formula & space group & system & functional & result & experiment \\
\hline
Ac$_2$SnZn & Fm-3m, no. 225 & +0.5% biaxial strain in the (001) plane & rSCAN & DOS near E$_F$ (about ±0.2 eV) 0.797 states/eV per atom; mean Fermi velocity ⟨v$_F$⟩ 3.976 10⁵ m/s & - \\
LiAsTeS & Cm & - & r²SCAN+D4 & volumetric mass density 4.27 g/cc; decomposition energy ΔE$_d$ (compound minus competing phases) 56 meV per atom & - \\
CdZnSe2 & P-4m2 & - & DFT (LDA) & effective mass of electrons 0.06 m0 & - \\
N$_3$Na & R-3m, no. 166 & - & DFT-HSE06 & calculated band-gap energy 5.35 eV & - \\
O$_8$PbSi$_2$Zr & I-4m2, no. 119 & (1 0 0) facet & r²SCAN+rVV10 & surface IE (semilocal DFT) 8.13 eV; CBM depth below vacuum (semi-local functional) 6.21 eV & - \\
BaSrCrF6 & Pmmm & transition: Néel & r²SCAN+U fit to orders & Curie-Weiss temperature from energy mapping -135 K; spin-wave bandwidth from exchange constants fitted to magnetic orderings 16 meV; magnon velocity from energy mapping 10.5 km/s & - \\
In$_2$Mg$_2$Se$_5$ & P-3m1, no. 164 & - & r²SCAN+rVV10 & volumetric mass density 4.86 g/cc; decomposition energy ΔE$_d$ (compound minus competing phases) 8 meV per atom; cohesive energy (E$_{coh}$) 3.51 eV/atom & - \\
rock-salt PbTe & Fm-3m & at 3 GPa & DFT (LDA) & polycrystalline shear modulus in the Voigt-Reuss-Hill approximation 33.45 GPa; VRH-averaged elastic modulus E 85.19 GPa; c$_{11}$ 175.8 GPa; c$_{12}$ 6.06 GPa; c$_{44}$ 15.83 GPa & PbTe (Fm-3m) at ambient pressure: shear modulus 23.1 GPa, Young's modulus 58 GPa, C11 108 GPa (303.2 K, measured by Houston et al.); PbTe (altaite, Fm-3m) at ambient pressure: C44 13.22 GPa (298 K); PbTe (Fm-3m) at ambient pressure: C12 7 GPa (single crystal, 300 K) \\